Computed values

- C15H10ClN3O5 (space group P-1): DFT (r2SCAN) r2SCAN band gap without spin-orbit coupling 1.25 eV
- Li2TeI6 (space group R-3): DFT (r2SCAN) r2SCAN band gap without spin-orbit coupling 2.18 eV
- C₂₀H₁₈N₈NiS₄ (space group P1̄): DFT (r2SCAN) r2SCAN band gap without spin-orbit coupling 1.19 eV
- Cd₄TeSe₃ (space group Pmm2): DFT (r2SCAN) r2SCAN band gap without spin-orbit coupling 0.88 eV
- Ba₂Cu₂Cd₂S₅ (space group C2/m): DFT (r2SCAN) r2SCAN band gap without spin-orbit coupling 1.49 eV; vs measured: band gap 2.21 eV (UV-vis diffuse reflectance)
- Cu2CdSiSe4 (space group I-42m): DFT (r2SCAN) r2SCAN band gap without spin-orbit coupling 0.75 eV
- Cs10O3Br4 (space group I4/mmm): DFT (r2SCAN) r2SCAN band gap without spin-orbit coupling 1.00 eV
- Cs₂CuP (space group Cmcm): DFT (r2SCAN) r2SCAN band gap without spin-orbit coupling 1.02 eV
- Fr₃LaNb₂O₈ (space group P3̄m1): DFT (r2SCAN) r2SCAN band gap without spin-orbit coupling 4.83 eV
- Zr2NiPdSn2 (space group Pm): DFT (r2SCAN) r2SCAN band gap without spin-orbit coupling 0.37 eV
- NaYI₄ (space group P2/m): DFT (r2SCAN) r2SCAN band gap without spin-orbit coupling 2.68 eV
- C6H20Cl2N4O4S (space group C2/c): DFT (r2SCAN) r2SCAN band gap without spin-orbit coupling 4.47 eV
- BaAg₂O₂ (space group I4₁/amd): DFT (r2SCAN) r2SCAN band gap without spin-orbit coupling 2.17 eV
- Ba₂CeTa₂N₆ (space group I4/mmm): DFT (r2SCAN) r2SCAN band gap without spin-orbit coupling 1.13 eV
- SiO₂ (space group C222₁): DFT (r2SCAN) r2SCAN band gap without spin-orbit coupling 6.32 eV; vs measured: SiO2 (phase not stated): band gap 9.0 eV (indirect)
- CaAgSF (space group P4/nmm): DFT (r2SCAN) r2SCAN band gap without spin-orbit coupling 1.71 eV
- La₃AuSnSe₇ (space group P6₃): DFT (r2SCAN) r2SCAN band gap without spin-orbit coupling 1.68 eV
- C15H11Br2CuN2O (space group P-1): DFT (r2SCAN) r2SCAN band gap without spin-orbit coupling 0.52 eV
- TaOF3 (space group Cmcm): DFT (r2SCAN) r2SCAN band gap without spin-orbit coupling 3.78 eV
- GeRuS (space group Pmn2₁): DFT (r2SCAN) r2SCAN band gap without spin-orbit coupling 0.80 eV
- Tl2AgCuCl4 (space group I-42m): DFT (r2SCAN) r2SCAN band gap without spin-orbit coupling 1.18 eV
- Rb₂AgBaCl₅ (space group Cmc2₁): DFT (r2SCAN) r2SCAN band gap without spin-orbit coupling 3.62 eV
- LiBiMo₂O₈ (space group I4̄): DFT (r2SCAN) r2SCAN band gap without spin-orbit coupling 2.77 eV
- C₈H₄B₂S₆ (space group P2₁/c): DFT (r2SCAN) r2SCAN band gap without spin-orbit coupling 2.44 eV
- TlHgScF6 (space group P312): DFT (r2SCAN) r2SCAN band gap without spin-orbit coupling 3.31 eV
- TlAgTeF₆ (space group P3): DFT (r2SCAN) r2SCAN band gap without spin-orbit coupling 3.70 eV
- K2PtH4 (space group P42/mnm): DFT (r2SCAN) r2SCAN band gap without spin-orbit coupling 3.62 eV
- GeClF₃ (space group P2₁): DFT (r2SCAN) r2SCAN band gap without spin-orbit coupling 5.23 eV
- Rb4PbBr6 (space group R-3c): DFT (r2SCAN) r2SCAN band gap without spin-orbit coupling 4.31 eV
- FrGaO₂ (space group Ima2): DFT (r2SCAN) r2SCAN band gap without spin-orbit coupling 3.54 eV
- Ba₃Lu₂O₆ (space group I4/mmm): DFT (r2SCAN) r2SCAN band gap without spin-orbit coupling 2.75 eV
- Na₃TcO₅ (space group P3₁21): DFT (r2SCAN) r2SCAN band gap without spin-orbit coupling 1.98 eV